Compound	Symmetry	Method	Result	lab value
orthorhombic potassium strontium vanadate	P2_12_12_1	r2SCAN+rVV10	net moment 0.00 μB/atom	-
tetragonal Np2KCs2S7	I4/mmm	r2SCAN+rVV10	states at the Fermi level per eV per atom of its element (Np 6d) 0.025; states at the Fermi level per eV per atom of its element (Np 5f) 0.65; states at the Fermi level per eV per atom of its element (S 3p) 0.10	-
Aurivillius-phase W2Bi2O9	Pbcn	r²SCAN	mean longitudinal polar phonon 56 meV	-
K2PdBr6	Fm-3m	r2SCAN+rVV10 shifted to the HSE06 gap	refractive index at long wavelengths 2.37; electronic permittivity 5.62; refractive index at 589 nm 3.13; onset of direct absorption at 1 per μm 1.84 eV; computed onset above band gap 0.65 eV; onset of direct absorption at 10 per μm 2.09 eV	-
orthorhombic AlMgSi	Pnma	r²SCAN	resistivity at 300 K (a) 36 μΩ cm; resistivity at 300 K (b) 8.1 μΩ cm; resistivity at 300 K (c) 11 μΩ cm	-
hexagonal Sn3ZnLa5	P6_3/mcm	r²SCAN	magnetisation 0.10 T; spin polarisation at Fermi level 51 %	-
orthorhombic InNi3Sc3	Cmcm	r²SCAN	unscreened plasma energy of free electrons 3.16 eV; least unscreened plasma energy over polarisations 2.09 eV; lowest plasmon 13.35 eV; plasmonic quality −ε1/ε2 at 633 nm 0.05; sunlight absorbed by an opaque piece 41 %; daylight through a 10 nm film 25 %	-
orthorhombic GaRh5Nb4	Pmmm	r²SCAN	computed band gap 0.00 eV	-
half-Heusler BiPdSc	-	r²SCAN	computed band gap 0.25 eV	-
scheelite strontium tungstate	I4_1/a	r2SCAN+rVV10	static permittivity 8.7	static permittivity 8.6 (powder, microwave permittivity measurement)
tetragonal Mg4Y5La	P4/mmm	r²SCAN	magnetisation 0.021 T; spin polarisation at Fermi level -12 %	-
triclinic C9H13NO3	P-1	r2SCAN+rVV10	electrons per atom (filled shells, N 2p) 3.4; band centre from the valence band top (filled shells, N 2p) -4.71 eV	-